With DFT (r2SCAN), we obtain for orthorhombic Nb3Rh4Pd [Pmma, orthorhombic] a mean atomic volume of 15.2 Å³ per atom.

With MS2, we obtain for tetragonal Ga4P2AsSb [P-42m, tetragonal] a mean atomic volume of 23.1 Å³ per atom.

With DFT (r2SCAN), we obtain for monoclinic Er6C3Te2 [C2/m, monoclinic] a mean atomic volume of 22.5 Å³ per atom.

Calculations on tetragonal Y2Ni4PtGe3 [P-4m2, tetragonal] with DFT (r2SCAN) yield a mean atomic volume of 15.9 Å³ per atom.

As measured, SnS (Fm-3m) at ambient pressure has a volume of 24.39 Å³/atom (diffraction). With DFT (LDA), we obtain for rock-salt SnS [Fm-3m] (at 1.5 GPa) a mean atomic volume of 22.5 Å³ per atom.

With GAM, we obtain for rhombohedral Cs4HgP2 [R-3m, rhombohedral] a mean atomic volume of 48.3 Å³ per atom.

When KNbO3 (P4mm) is measured, the volume is 12.98 Å³/atom (diffraction). Calculations on cubic potassium metaniobate with r2SCAN+rVV10 yield a mean atomic volume of 12.7 Å³ per atom.

With DFT-PBEsol, we obtain for tetragonal MgInSnSb [P4mm, tetragonal] a mean atomic volume of 25.0 Å³ per atom.

Experiment gives NbPt2 (Immm) a volume of 15.60 Å³/atom (diffraction). Calculations on NbPt2 [Immm] with r2SCAN+D3(BJ)+SOC yield a mean atomic volume of 15.6 Å³ per atom.

Calculations on orthorhombic ordered In0.5Ga0.5Se [Imma, orthorhombic] with PET-OMat-S (machine-learned potential) yield a mean atomic volume of 24.1 Å³ per atom.

In the lab, Ba2YInSe5 (Cmc21) shows a volume of 29.37 Å³/atom (153 K, diffraction). With r2SCAN+D4, we obtain for orthorhombic Ba2YInSe5 [Cmc21, orthorhombic] a mean atomic volume of 30.0 Å³ per atom.

With r2SCAN+rVV10, we obtain for cubic Au3VSe4 [P-43m, cubic] a mean atomic volume of 26.4 Å³ per atom.

With MS0, we obtain for In2AgSb [P4/mmm] a mean atomic volume of 23.6 Å³ per atom.

Calculations on monoclinic TaMoC2 [P2, monoclinic] with hybrid DFT (HSE06) yield a mean atomic volume of 10.7 Å³ per atom.

Experimentally, PtAs2 (Pa-3) has a volume of 17.70 Å³/atom (diffraction). Calculations on monoclinic platinum diarsenide (PtAs2) [C2/c, monoclinic] with LAK yield a mean atomic volume of 21.3 Å³ per atom.

With DFT (r2SCAN), we obtain for YMg2Al [F-43m] a mean atomic volume of 22.3 Å³ per atom.